DFT (PBEsol) predicts that TaReP (#62) has a density of 15.35 g/cm³ and a states at Fermi level of 0.57 per eV per atom. r2SCAN meta-GGA predicts that TlCr<sub>2</sub>RuO<sub>8</sub> (#12) has an energy of formation of -1.59 eV/atom. DFT (PBE) predicts that ZrP (Fm-3m) has an energy of formation of -1.38 eV/atom. r2SCAN meta-GGA predicts that Mo<sub>3</sub>Zn (#223) has a bulk modulus of 237 GPa. r²SCAN predicts that 800 °C-grown Ge_(1−x)Si_x:Ga (x = 10%, Ga concentration 10^20.1 cm⁻³) (remark: an upper limit) has a log10 of the compensating charge per cm³ of 12. rSCAN predicts that TiVCo4Sn2 (P4/mmm) (1 + 1 superlattice) (remark: doubtful: it includes the strain energy of another functional's geometry) has an energy of formation of -0.25 eV/atom. HSE06 hybrid DFT predicts that KAuTl<sub>4</sub>Se<sub>2</sub> (#140) has a calculated least direct gap of 0.35 eV. r2SCAN meta-GGA gives La3In (Pmmn) a density of 6.72 g/cm³, an energy above competing phases of 19 meV/atom, a cohesive energy of 3.92 eV/atom and a states at Fermi level of 1.02 per eV per atom. DFT-LDA gives the (110) surface of TiTaGe2Si2 (F222) (4.2 Å film) a surface energy of 1.63 J/m2. r²SCAN+U gives CoFeO(AsO<sub>4</sub>) (#15) a net moment of 0.00 μB/atom. SevenNet-l3i5 (machine-learned potential) predicts that Hf<sub>4</sub>Ti<sub>4</sub>C<sub>5</sub> (#12) has a bulk modulus of 166 GPa. HSE06 hybrid DFT predicts that PbTiF<sub>6</sub> (#148) has a calculated least direct gap of 6.08 eV. r²SCAN+U predicts that Rb<sub>3</sub>Cr<sub>4</sub>F<sub>12</sub> (#148) has a largest atomic moment of 3.12 μB and a magnetisation of 0.62 T. r²SCAN+rVV10 gives half-Heusler ScPdSb a density of 7.19 g/cm³, an energy above competing phases of -187 meV/atom and a cohesive energy of 4.96 eV/atom. HSE06@PBE predicts that B2PSb (R3m) (+2% biaxial strain in the (0001) plane) has a calculated smallest direct gap of 1.966 eV. r²SCAN with the coupling to phonons gives YScS<sub>2</sub> (#187) a Sommerfeld coefficient γ in r2SCAN of 3.94 mJ/(mol K²). HSE06 hybrid DFT predicts that zinc orthosilicate phase II has a calculated least direct gap of 4.81 eV. When Zn2SiO4 (willemite, R-3) is measured, the band gap is 5.4 eV. r2SCAN meta-GGA predicts that Na<sub>2</sub>PdCl<sub>4</sub> (disodium tetrachloropalladate) (#130) has a net moment of 0.00 μB/atom. r²SCAN+rVV10 predicts that MgIn<sub>2</sub>Se<sub>4</sub> (magnesium indium selenide) (#166) has a density of 4.98 g/cm³, an energy above competing phases of -11 meV/atom and a cohesive energy of 3.47 eV/atom. LAK predicts that loellingite iron diarsenide has a volume of 15.7 Å³/atom. As measured, it has a volume of 15.24 Å³/atom (diffraction). r2SCAN meta-GGA predicts that La2Mn3P4 (Ibam) has an energy of formation of -1.06 eV/atom. LAK predicts that K<sub>4</sub>BeP<sub>2</sub> (#166) has a density of 1.70 g/cm³ and an energy above competing phases of -76 meV/atom. r2SCAN meta-GGA predicts that KPt<sub>2</sub>Be<sub>2</sub> (#139) has a volume of 19.7 Å³/atom. WC predicts that TiRhAl<sub>2</sub> (#187) (remark: doubtful: it includes the strain energy of another functional's geometry) has an energy of formation of -0.52 eV/atom. DFT (PBEsol) predicts that rock-salt TiC (Fm-3m) (at 6 GPa) has a calculated band gap of 0.00 eV. DFT (PBE) gives GdMgAg2 (Fm-3m) a density of 7.47 g/cm³, an energy above competing phases of -10 meV/atom, a cohesive energy of 2.86 eV/atom and a states at Fermi level of 0.84 per eV per atom. r²SCAN+rVV10, from the Fermi surface predicts that Ti<sub>4</sub>Au<sub>3</sub>Cd<sub>5</sub> (#123) has a mean plasma frequency of 4.12 eV. r2SCAN meta-GGA gives rock-salt lanthanum monophosphide (#225) (at 8 gigapascals) a calculated band gap of 0.00 eV. r2SCAN meta-GGA predicts that LaLu<sub>3</sub>IrAu<sub>3</sub> (#6) has a density of 13.04 g/cm³, a cohesive energy of 5.20 eV/atom and a states at Fermi level of 0.60 per eV per atom. r²SCAN+rVV10 gives FeAlBr<sub>6</sub> (#146) an energy of formation of -0.96 eV/atom. DFT (PBEsol) predicts that NiCu<sub>7</sub> (#12) (under biaxial strain of -1.2% in the (001) plane) has a calculated band gap of 0.00 eV. DFT (PBEsol) predicts that cubic cadmium(II) telluride (under biaxial strain of +2% in the (001) plane) has a volume of 34.6 Å³/atom. As measured, unstrained CdTe (F-43m) has a volume of 34.01 Å³/atom (diffraction).